Calculated properties

| Compound | Space group | System | expt. | Theory | Mean atomic volume [Å^3/atom] |
|---|---|---|---|---|---|
| FePS3 | C2/m | - | volume = 19.73 Å³/atom (diffraction) | RPBE | 26 |
| NaAl2S3I | Cm | (001) plane strained biaxially by -1.5% | - | r²SCAN+rVV10 | 25 |